Formation energy, by material and method

(N2H6)Cl2 (Pa-3)
- calculated, r²SCAN+rVV10: -0.538 eV/atom
- expt.: -87.8 kcal/mol, or -0.381 eV/atom (formation enthalpy, solid, 298 K)
- expt.: -367.4 kJ/mol, or -0.3808 eV/atom (formation enthalpy, solid, 298 K)
- expt.: -90 kcal/mol, or -0.39 eV/atom (formation enthalpy, solid, 298 K)

InBr3 (C2/m)
- calculated, DFT (PBE): -0.844 eV/atom
- calculated, hybrid DFT (HSE06): -0.976 eV/atom
- calculated, DFT (LDA): -1.152 eV/atom
- expt.: -97.2 kcal/mol, or -1.05 eV/atom (formation enthalpy, 298 K)
- expt.: -429 kJ/mol, or -1.11 eV/atom (formation enthalpy, 298 K)
- expt.: -428.8 kJ/mol, or -1.111 eV per atom (formation enthalpy, at 298 K)
- expt.: -406.3 kJ/mol, or -1.053 eV/atom (formation enthalpy, 298 K)

monazite-type LaAsO4
- calculated, DFT (r2SCAN): -2.608 eV/atom
- calculated, DFT (PBEsol): -2.438 eV/atom
- calculated, hybrid DFT (HSE06): -2.489 eV/atom
- expt.: -1556.9 kJ/mol, or -2.6894 eV/atom (formation enthalpy, 298 K)

troilite (FeS) (P-62c)
- calculated, DFT (r2SCAN): -0.511 eV/atom
- calculated, r²SCAN+rVV10: -0.527 eV/atom
- expt.: -24.2 kcal/mol, or -0.525 eV/atom (formation enthalpy, troilite, 298 K)

orthorhombic SrUO4
- calculated, r²SCAN+rVV10: -3.464 eV/atom
- calculated, DFT (PBEsol): -3.211 eV/atom
- calculated, DFT (r2SCAN): -3.432 eV/atom
- expt.: -1990.8 kJ/mol, or -3.4389 eV/atom (formation enthalpy, β, 298 K)
- expt.: -469.9 kcal/mol, or -3.396 eV/atom (formation enthalpy, β, 298 K, solution calorimetry)
- expt.: -1990.8 kJ/mol, or -3.4389 eV/atom (formation enthalpy, β (orthorhombic), 298.15 K, solution calorimetry)
- expt.: -1988.4 kJ/mol, or -3.4347 eV/atom (formation enthalpy, β, 298 K, solution calorimetry)

RhI3 (C2/m)
- calculated, r²SCAN+D4: -0.35 eV/atom
- calculated, r²SCAN+rVV10: -0.356 eV/atom
- expt.: -40 kcal/mol, or -0.434 eV/atom (formation enthalpy, 298 K)

hexagonal La2O3 (P-3m1)
- calculated, hybrid DFT (HSE06): -3.512 eV/atom
- calculated, DFT (PBE): -3.396 eV/atom
- calculated, DFT (PBEsol): -3.485 eV/atom
- expt.: -447.3 kcal/mol, or -3.879 eV/atom (formation enthalpy)
- expt.: -1793.7 kJ/mol, or -3.7181 eV/atom (formation enthalpy, A-type, 298 K)
- expt.: -1800 kJ/mol, or -3.7 eV/atom (formation enthalpy, 298 K)

V6O13 (C2/m)
- calculated, hybrid DFT (HSE06): -2.481 eV/atom
- calculated, DFT (PBE): -2.351 eV/atom
- calculated, DFT (r2SCAN): -2.591 eV/atom
- expt.: -1062 kcal/mol, or -2.424 eV/atom (formation enthalpy, 298 K)

ErPt (Pnma)
- calculated, DFT (PBEsol): -1.148 eV/atom
- calculated, PET-OMat-S (machine-learned potential): -1.295 eV/atom
- calculated, DFT (r2SCAN): -1.438 eV/atom
- expt.: -237 kJ/mol, or -1.23 eV/atom (formation enthalpy, powder, direct synthesis calorimetry)

Zr2Al3 (Fdd2)
- calculated, hybrid DFT (HSE06): -0.6 eV/atom
- calculated, DFT (r2SCAN): -0.573 eV/atom
- calculated, DFT (PBEsol): -0.528 eV/atom
- expt.: -298 kJ/mol, or -0.6177 eV/atom (formation enthalpy, orthorhombic Al3Zr2 type (oF40), 298 K, solution calorimetry in liquid Al)
- expt.: -270 kJ/mol, or -0.57 eV/atom (formation enthalpy, Knudsen effusion)

Ni(NO3)2·6H2O (P-1)
- calculated, r²SCAN+U+rVV10: -0.944 eV/atom
- expt.: -2223 kJ/mol for Ni(NO3)2(H2O)6, or -0.8533 eV/atom (formation enthalpy, 298 K)
- expt.: -2224 kJ/mol for Ni(NO3)2(H2O)6, or -0.8537 eV/atom (formation enthalpy)

Cs2NpBr6 (Fm-3m)
- calculated, MACE-MPA-0+D3(BJ) (machine-learned potential): -1.821 eV/atom
- calculated, r²SCAN+U: -1.923 eV/atom
- calculated, DFT (PBEsol): -1.659 eV/atom
- expt.: -1682 kJ/mol, or -1.937 eV/atom (formation enthalpy, 298.15 K, selected value of the NEA critical review)
- expt.: -1682.3 kJ/mol, or -1.9373 eV/atom (formation enthalpy, 298.15 K)

CuSeO3 (Pbca)
- calculated, DFT (r2SCAN): -0.789 eV/atom
- calculated, r²SCAN+U: -0.882 eV/atom
- expt.: -431.5 kJ/mol, or -0.8944 eV/atom (formation enthalpy, orthorhombic, 298 K)

CuMoO4-III
- calculated, r²SCAN+U: -1.559 eV/atom
- calculated, DFT (r2SCAN): -1.65 eV/atom
- calculated, r²SCAN+U+rVV10: -1.561 eV/atom
- expt.: -226.6 kcal/mol, or -1.638 eV/atom (formation enthalpy)

AgNO3 phase II
- calculated, r²SCAN+rVV10: -0.34 eV/atom
- calculated, DFT (r2SCAN): -0.3 eV/atom
- calculated, HSE06+D3: -0.24 eV/atom
- expt.: -123.1 kJ/mol, or -0.2552 eV/atom (formation enthalpy, 298 K)
- expt.: -124.4 kJ/mol, or -0.2579 eV/atom (formation enthalpy, 298 K)

BaSiO3 (P212121)
- calculated, hybrid DFT (HSE06): -3.091 eV/atom
- calculated, DFT (r2SCAN): -3.228 eV/atom
- calculated, r²SCAN0: -3.285 eV/atom
- expt.: -1618 kJ/mol, or -3.3539 eV/atom (formation enthalpy, 298 K)